Ag3PdF6 (Fmmm) by r²SCAN => ΔEf -1.26 eV atom⁻¹
Ni2In2Ga (Immm, #71) by r²SCAN (remark: metallic, and in good metals electrons carry most of the heat) => K/G 2.25, P-wave velocity VP 4.60 km s⁻¹, transverse elastic wave velocity vt 2.43 km s⁻¹, vm 2.72 km s⁻¹, Debye temperature θD 321 K, glass limit of κ_lat 0.83 W m⁻¹ K⁻¹
Y3RhIn2Al3 (P-62m, #189) by r²SCAN => per-atom electron population of the occupied Y(4d) states 2.0, occupied Y 4d band centre relative to EF -1.92 eV, per-atom electron population of the occupied Rh(4d) states 8.4, occupied Rh 4d band centre relative to EF -2.44 eV, per-atom electron population of the occupied In(5s) states 1.1, occupied In 5s band centre relative to EF -5.92 eV
melt-quenched amorphous Si27.3Mg9.1O63.6 by r2SCAN+rVV10 (remark: a learned potential made the glass) => clamped-ion relative permittivity 2.32, ε_static 5.50
SrB2S4 (P21/c), Li on Sr's site by r2SCAN with HSE06 band edges (remark: further charges may be stable) => (1−/0) defect level above the top of the valence band 0.53 eV, (1−/0) defect level below the bottom of the conduction band 3.30 eV
Ni3P2S8 (P-3m1, #164) by r2SCAN+rVV10 => calculated minimum direct energy gap 1.19 eV
VFeCoNi (Pmmm, #47) by r²SCAN => V-3d N(EF) per eV per V atom 0.49, Fe-3d N(EF) per eV per Fe atom 0.37, Co-3d N(EF) per eV per Co atom 0.51, Ni-3d N(EF) per eV per Ni atom 0.26
Fe8O9 (P1) by HSE => magnetic moment per atom 0.00 μ_B/atom
Gd2OSeF2 (P6_3/m, #176) by HSE => calculated bandgap 3.77 eV
MgTi5N6 (C2/m, #12) by r²SCAN => maximum ρλ over the transport axes 15.7 ×10⁻¹⁶ Ω m²
Ag(100)/1L-BiOCl junction by r2SCAN+rVV10 => ideal work of separation (unrelaxed) 0.420 J/m^2, equilibrium interlayer distance deq 2.783 Å, contact work function 4.291 eV
La8AsP3S4 (R-3m) by r2SCAN+rVV10 => D(EF) 0.38 per eV per atom
ZrCrNi4 (F-43m, #216) by HSE (remark: not the ground state) => density of states N(E) averaged over approximately EF ± 0.4 eV 0.429 states/eV per atom, electron spin polarization in an energy window around EF -9.05 %, largest atomic spin magnetic moment 3.863 μ_B
HfSnTe3 (Pnma, #62) by r2SCAN+rVV10 => Hf-site Vzz -7.84 ×10²¹ V/m², ηQ(Hf) 0.29, unsigned quadrupole coupling constant (QCC) of Hf 639 MHz, maximum hafnium nuclear quadrupole resonance (NQR) frequency 136 MHz, Sn-site Vzz -7.75 ×10²¹ V/m², ηQ(Sn) 0.63
Ba4CeIr3O12 (C2/m) by r²SCAN => Drude plasma energy ħΩ_p 0.94 eV, rms band velocity at the Fermi level 1.25 ×10⁵ m/s, electrical resistivity times electron MFP 72.8 ×10⁻¹⁶ Ω m², smallest intraband plasma frequency 0.89 eV, plasma frequency along the direction where it is highest 1.01 eV, product of resistivity and electron mean free path along the most favourable axis 64.5 ×10⁻¹⁶ Ω m²
Ba2Au4Ga3Sb (P-4m2, #115) by r²SCAN => ε2 at 0.5 eV excluding the intraband (Drude) term 77, ε2 at 0.75 eV excluding the intraband (Drude) term 45, ε2 at 1 eV excluding the intraband (Drude) term 37, ε2 at 1.25 eV excluding the intraband (Drude) term 27, ε2 at 1.5 eV excluding the intraband (Drude) term 25, ε2 at 2 eV excluding the intraband (Drude) term 20
Ca2IrInN (P4/mmm) by r²SCAN => hyperbolic spectral bandwidth Δ(ħω) 0.00 eV, average interband contribution to Im(ε) in the 800–2500 nm range 18
V(100)/1L-WSe2 junction by r2SCAN+rVV10 (remark: the sheet didn't stay whole) => ideal work of separation (unrelaxed) 1.95 J/m^2, equilibrium interlayer distance deq 2.33 Å, contact work function 3.89 eV, vacuum level shift on adding the 2D layer 0.324 eV
Na3MnSiO4(CO3) (P21/m) by r2SCAN+U => Mn-site Vzz 2.97 ×10²¹ V/m², ηQ(Mn) 0.97, unsigned quadrupole coupling constant (QCC) of Mn 23.7 MHz, maximum manganese nuclear quadrupole resonance (NQR) frequency 6.30 MHz, Si-site Vzz -1.83 ×10²¹ V/m², ηQ(Si) 0.34
SrPdSn2Ge (I4mm, #107) by r²SCAN => average interband contribution to Im(ε) in the 800–2500 nm range 35
Ga2In2P3As (Cc, #9) by sX-LDA => calculated bandgap 0.91 eV
MnCu4In (F-43m, #216), spins tetrahedral by GGA-PBEsol => density of states N(E) averaged over approximately EF ± 0.4 eV 0.467 states/eV per atom, largest atomic spin magnetic moment 3.800 μ_B [lab value: MnCu4In (P63mc): ordered moment 4.5 μB (for Mn, at 22 K, by neutron diffraction)]
HfCr4Al3 (P4/mmm), on the lattice of TaCr4Al3 by PBEsol+DMFT => calculated bandgap 0.00 eV
TiPdRhGa (I-4m2, #119) by AM05 => ΔEf -0.80 eV atom⁻¹
VMoFe2 (P4/mmm, #123) by r²SCAN => maximum ρλ over the transport axes 12.6 ×10⁻¹⁶ Ω m², current spin polarisation P -5 %
cubic C(100) covered by HoRh(100) by r2SCAN+rVV10 => shortest interatomic distance across the interface 2.27 Å
NbIrGe (Pnma) by r2SCAN+SOC (remark: The undoped crystal's own electrons and holes change the coefficient by 10 μV/K or more up to 10²¹ per cm³ at 300 K, up to 10²¹ at 600 K and up to 10²¹ at 900 K, and the second set's often at heavier doping and lower temperature too. Those values, of which some even have their sign reversed, hang on the overlap, and on giving electrons and holes the same relaxation time) => Seebeck coefficient at zero doping and 300 K with 1/τ(E) ∝ DOS(E) -9 μV/K, Seebeck coefficient at zero doping and 600 K with 1/τ(E) ∝ DOS(E) -12 μV/K, Seebeck coefficient at zero doping and 900 K with 1/τ(E) ∝ DOS(E) -9 μV/K
Cd3Zn3Te2S2Se2 (Cm, #8) by GGA-PBEsol (remark: doubtful: the gap is so narrow that the bands may be inverted) => CBM effective mass 0.07 m_0
Ti2W3Si4 (P2_1/c, #14) by r²SCAN => optical dielectric constant (real part, 633 nm) -2.1, imaginary part of the dielectric function at 633 nm 15
BeSe(110) covered by Au(111) by r2SCAN+rVV10 => shortest interatomic distance across the interface 2.34 Å, interfacial dipole 0.228 eV
In2GaAl2As5 (I-4m2, #119) by HSE => calculated minimum direct energy gap 1.361 eV
Ag6InSb (P4/mmm) by r²SCAN => lightness in the CIE L*a*b* color space 84, CIELAB red-green coordinate a* 5, CIELAB b* (+ yellow, − blue) -1, CIELAB chroma C* 5